We ran G0W0@r²SCAN on (NO)(PF6) (#1) (start: r²SCAN) and found that its least direct gap by G0W0 from r2SCAN is 7.74 eV and its excess of the least direct gap over the band gap by G0W0 from r2SCAN is 0.06 eV. We ran G0W0@r²SCAN on WSe2 (P63/mmc) (start: r²SCAN) and found that its least direct gap by G0W0 from r2SCAN is 2.08 eV and its excess of the least direct gap over the band gap by G0W0 from r2SCAN is 0.89 eV. In experiments on it, the smallest direct gap is 1.62 eV (300 K, piezoreflectance).